Ionization energy
- tin: 709 kJ/mol
- potassium: 419 kJ/mol
- cobalt: 760 kJ/mol
- zirconium: 640 kJ/mol
- molybdenum: 684 kJ/mol
- uranium: 598 kJ/mol